What is the ionization potential of Br? It is 11.81 eV.

The ionization potential of Kr is 14.00 eV.

The measured ionization potential of Rb is 4.18 eV.

Tables give the ionization potential of Sr as 5.69 eV.